According to AM05, AlNi$_6$Zr (P4/mmm, tetragonal) (at p = 8 GPa) has a volume per atom of 11.3 A^3/atom.

According to DFT (r2SCAN), GePb$_5$Sn$_2$ (Cmm2, orthorhombic) has a volume per atom of 37.7 A^3/atom.

According to r2SCAN+SOC, RbUO3Cl (P21/m) (+2% uniaxial strain along [100]) has a volume per atom of 21.4 A^3/atom. Measurements on unstrained RbUO3Cl (P21/m) find a volume of 20.88 Å³/atom (296 K, diffraction).

According to DFT (r2SCAN), BaPdAgBiSb (Pma2) has a volume per atom of 26.8 A^3/atom.

According to DFT (r2SCAN), HfTiMoCo (P4mm) has a volume per atom of 15.8 A^3/atom.

According to SevenNet-0 (machine-learned potential), monoclinic barium bismuth oxide (C2/m, monoclinic) has a volume per atom of 17.2 A^3/atom. When it is measured, the volume is 16.51 Å³/atom (diffraction).

At the DFT (r2SCAN) level, In$_2$Ni$_9$Sb (P4/mmm, tetragonal) shows a volume per atom of 12.6 A^3/atom.

According to DFT (r2SCAN), LiNdP4N8 (Pnma) has a volume per atom of 11.2 A^3/atom.

At the DFT (r2SCAN) level, GaGe$_2$P (I-42d, tetragonal) shows a volume per atom of 21.7 A^3/atom.

At the r2SCAN+rVV10 level, ReI3 (P21/m) shows a volume per atom of 36.6 A^3/atom. Experimentally, it has a volume of 35.92 Å³/atom (diffraction).

According to SevenNet-l3i5 (machine-learned potential), AuBSe$_2$ (I-42d, tetragonal) has a volume per atom of 19.8 A^3/atom.

According to r2SCAN+rVV10, AcErPdSe$_3$ (P2$_1$/m, monoclinic) has a volume per atom of 24.6 A^3/atom.

At the DFT (r2SCAN) level, Co$_2$FeMn (Imm2, orthorhombic) shows a volume per atom of 11.8 A^3/atom.

At the r2SCAN+D4 level, C$_8$H$_4$As$_2$ (P2$_1$/c, monoclinic) (at p = 4 GPa) shows a volume per atom of 11.6 A^3/atom.

At the hybrid DFT (HSE06) level, C$_2$CrN$_3$Zr$_4$ (I4mm, tetragonal) (remark: not the ground state; doubtful) shows a volume per atom of 11.8 A^3/atom.

At the DFT (r2SCAN) level, AlCuNi$_{14}$ (Amm2, orthorhombic) shows a volume per atom of 10.7 A^3/atom.

According to DFT (r2SCAN), Ba$_7$Ir$_6$O$_{19}$ (C2/m, monoclinic) has a volume per atom of 14.5 A^3/atom. Measurements on Ba7Ir6O19 (C2/m) find a volume of 14.58 Å³/atom (diffraction).

At the DFT (r2SCAN) level, LaCuF6 (R-3m) shows a volume per atom of 12.0 A^3/atom.

At the DFT (r2SCAN) level, Au$_3$PtZr$_4$ (Cm, monoclinic) shows a volume per atom of 20.1 A^3/atom.

At the r2SCAN+U level, Bi$_2$Mn$_2$O$_7$ (Fd-3m, cubic) shows a volume per atom of 11.9 A^3/atom.

At the DFT (r2SCAN) level, Mg2GeSe4 (I-42m) shows a volume per atom of 27.7 A^3/atom.

At the DFT (PBEsol) level, Ag$_5$Ge (Amm2, orthorhombic) shows a volume per atom of 16.7 A^3/atom.

According to hybrid DFT (HSE06), ErNaO$_4$Si (Pnma, orthorhombic) has a volume per atom of 12.9 A^3/atom.

According to r2SCAN+rVV10, C$_{10}$H$_4$Br$_2$N$_4$S$_4$ (P2$_1$/c, monoclinic) has a volume per atom of 14.8 A^3/atom. As measured, it has a volume of 15.41 Å³/atom (296 K, diffraction).